When Ga1 Li2 Pt1 (F4̄3m, #216) is calculated with DFT-PBEsol, the wavenumber of the lowest-lying optical phonon at the Brillouin zone centre (negative if imaginary) is 155.2 cm^-1, the average linear thermal expansion coefficient at 300 K is 15.54 ppm/K, the Grüneisen parameter at 300 K is 1.600, the Cp at 300 K is 89.72 J/(mol K) and the entropy S at T = 298.15 K is 113.36 J/(mol K). We ran DFT-PBEsol on Cd2 Mg1 S3 (P3m1, #156) and found that its wavenumber of the lowest-lying optical phonon at the Brillouin zone centre (negative if imaginary) is 38.72 cm^-1, its average linear thermal expansion coefficient at 300 K is 3.458 ppm/K, its Grüneisen parameter at 300 K is 0.397, its Cp at 300 K is 136.68 J/(mol K) and its entropy S at T = 298.15 K is 197.46 J/(mol K). We ran DFT-PBE on α-hafnium (Hf) and found that its wavenumber of the lowest-lying optical phonon at the Brillouin zone centre (negative if imaginary) is 82.73 cm^-1, its average linear thermal expansion coefficient at 300 K is 7.077 ppm/K, its Grüneisen parameter at 300 K is 1.242, its Cp at 300 K is 25.24 J/(mol K) and its entropy S at T = 298.15 K is 45.33 J/(mol K). In the lab, Hf (P63/mmc) shows a linear thermal expansion coefficient of 5.9 10⁻⁶/K (α (hcp), 273 to 873 K, isotropic average), a Grüneisen parameter of 0.98, a heat capacity of 6.15 cal/(mol K) (hexagonal, 298 K) and a standard entropy of 43.56 J/(mol K) (hcp, 298.15 K). We ran DFT-PBEsol on L21 HfPd₂Al (pressure: 8 GPa) and found that its wavenumber of the lowest-lying optical phonon at the Brillouin zone centre (negative if imaginary) is 96.31 cm^-1, its average linear thermal expansion coefficient at 300 K is 8.810 ppm/K, its Grüneisen parameter at 300 K is 2.132, its Cp at 300 K is 97.80 J/(mol K) and its entropy S at T = 298.15 K is 155.60 J/(mol K). In experiments on HfPd2Al (cubic Heusler, Fm-3m) at ambient pressure, the linear thermal expansion coefficient is 14 10⁻⁶/K (293 to 723 K, high-temperature powder x-ray diffraction).